Formula & Space group & Functional & K$_{0}$ [GPa] & measured \\
\hline
ZrPd$_{2}$O$_{6}$ & P-31m, trigonal & MACE-MPA-0+D3(BJ) (machine-learned potential) & 192 & - \\
Sc$_{2}$InAl$_{2}$N$_{5}$ & C2/m, monoclinic & PET-OMAD-S (machine-learned potential) & 203 & - \\
CaSn$_{4}$Te$_{5}$ & Immm, orthorhombic & r2SCAN+rVV10 & 46 & - \\
RuCu4Ni & Amm2 & SevenNet-l3i5 (machine-learned potential) & 180 & - \\
Nd$_{2}$O$_{2}$(O$_{2}$) & C2/m, monoclinic & r2SCAN & 141 & - \\
SrCoO3 & Cmc21 & r2SCAN+U & 128 & - \\
ScAu$_{2}$Ga & Fm-3m, cubic & PET-OMAD-S (machine-learned potential) & 114 & - \\
Cu$_{2}$ZnSiTe$_{2}$S$_{2}$ & C2, monoclinic & r2SCAN & 69 & - \\
TaNbNi & Ima2, orthorhombic & PBEsol & 221 & - \\
ZnTa2O6 & P321 & r2SCAN & 219 & - \\
AgZnGaSe3 & Cm & r2SCAN & 60 & - \\
Bi$_{2}$In$_{4}$S$_{9}$ & P2$_{1}$/m, monoclinic & r2SCAN+rVV10 & 38 & - \\
AsTeSe & C2/m, monoclinic & r2SCAN+rVV10 & 26 & - \\
Ti9Se2 & Pbam & r2SCAN & 117 & - \\
KAl3(SO4)2(OH)6 & R-3m & vdW-DF2, Reuss's bound, as under hydrostatic pressure & 54 & - \\
In$_{2}$GaAlSb$_{4}$ & Amm2, orthorhombic & MACE-MPA-0 (machine-learned potential) & 46 & - \\
HgSe$_{2}$ & P3$_{1}$21, trigonal & r2SCAN+rVV10 & 24 & - \\
Mg2CdZnS4 & I-42m & r2SCAN & 64 & - \\
ordered MgSe$_{0.75}$S$_{0.25}$ & P-43m, cubic & r2SCAN+rVV10 & 53 & - \\
HfNiGe & Pnma & r2SCAN & 172 & - \\
K$_{2}$GeAs$_{2}$ & Ibam, orthorhombic & r2SCAN+rVV10 & 24 & - \\
AuCu & R-3m & PET-OMAD-S (machine-learned potential) & 157 & AuCu (alloy, Fm-3m): bulk modulus = 163 GPa ((C11+2C12)/3 from measured elastic constants) \\
rock-salt YP & Fm-3m & r2SCAN & 90 & - \\
Sc$_{8}$Ni$_{2}$Ir & C2/m, monoclinic & r2SCAN & 87 & - \\
Ta$_{2}$Ni$_{3}$S$_{8}$ & Pbam, orthorhombic & r2SCAN & 37 & - \\
MgMn$_{3}$O$_{7}$ & R-3, rhombohedral & r2SCAN+U & 108 & - \\
Ag$_{2}$InGaO$_{4}$ & C2/m, monoclinic & r2SCAN & 140 & - \\
Ba2NbWO6 & Fm-3m & r2SCAN+U & 171 & - \\
In5Br4I & C2/m & PET-MAD-S 1.6 (machine-learned potential) & 17 & - \\
ScPd3 & P63/mmc & r2SCAN & 158 & - \\
MnCoPtGa & F-43m, cubic & r2SCAN & 181 & - \\
Mg$_{3}$Pd$_{2}$Ga$_{2}$ & R-3m, rhombohedral & r2SCAN & 88 & - \\